First-principles data

[GAM] SnSbAs2 (#160), Cd(Sb) defect, 1 in 7 (remark: doubtful: the average over energy may be far from the value at the Fermi level itself, and can even change the other way): D(E) averaged from about 0.4 eV below to about 0.4 eV above EF = 0.394 states/eV per atom
[r²SCAN+U] dwornikite (NiSO4·H2O): percentage change in lattice constant a for a volume change of 1% = 0.16, Δb/b (%) per 1% ΔV/V = 0.38, linear strain along c (%) per 1% increase in volume = 0.29
[r2SCAN] Ca2CoRh2Ir2B4 (Fmmm): Fermi-level DOS projected onto Ca 3d orbitals (per eV per Ca atom) = 0.15, Fermi-level DOS projected onto Co 3d orbitals (per eV per Co atom) = 0.76, Fermi-level DOS projected onto Rh 4d orbitals (per eV per Rh atom) = 0.28, Fermi-level DOS projected onto Ir 5d orbitals (per eV per Ir atom) = 0.50, Fermi-level DOS projected onto B 2p orbitals (per eV per B atom) = 0.35
[r²SCAN+U] NiPdGaF6 (C2/c), at 300 K: percentage ratio of third-order to harmonic forces under classical thermal sampling = 21, % of heat-carrying phonon scattering from 4ph processes = 13, off-diagonal contribution to lattice thermal conductivity in percent = 11
[r²SCAN+rVV10] amorphous InGeTeSe (atomic ratio In:Ge:Te:Se = 14:29:17:40) (remark: a learned potential made the glass; this method failed its lab check; its conductivities tend to be low): AF thermal conductivity at 300 K = 0.170 W m-1 K-1, coefficient of thermal diffusivity at 300 K = 0.125 mm²/s
[r²SCAN+rVV10] In3SeCl7 (P3m1): electron effective mass in the ab plane = 0.38 m_0, electron effective mass along [001] = 0.57 m_0
[r²SCAN+rVV10 with HSE06 band edges] Fm-3m Al(110) on F-43m BP(110) (remark: this method failed a lab check: a barrier's change between two metals on one substrate): n-type Schottky barrier = 1.41 eV, p-type Schottky barrier = 0.536 eV
[PBEsol] Al3PdZr2 (#166), -1.5% uniaxial strain along [1-100]: mean atomic volume = 16.9 Å3/atom
[r2SCAN] EuCe2RaO6 (#26): nearest-neighbour bond length d(Ce–O) = 2.22 Å, nearest-neighbour bond length d(Eu–O) = 2.45 Å, nearest-neighbour bond length d(Ra–O) = 2.66 Å
[r2SCAN] PtW (#51): mean interband ε″ (800–2500 nm) = 34
[r2SCAN] BeLi6O4 (#186): formation energy relative to the convex hull = 15 meV/atom, crystal binding energy relative to isolated atoms = 4.39 eV/atom, density = 2.28 g cm⁻³
[r2SCAN] MnEuSbF (#129): mean atomic volume = 21.4 Å3/atom; vs lab value: volume = 21.93 Å³/atom (293 K, diffraction)
[r²SCAN+rVV10] C13H18N2O (#4): conduction-band effective mass = 3.70 m_0
[r2SCAN] chalcopyrite CuBSe2 (I-42d), -3% biaxial strain in the (100) plane (remark: without LO-TO splitting): highest phonon wavenumber at q = 0 (without LO–TO splitting) = 605 1/cm
[r²SCAN+rVV10] PuY2Cs3Te6 (#12): computed band gap = 0.75 eV
[r²SCAN+rVV10] C28H16Br4N4 (#2): conduction-band effective mass = 3.20 m_0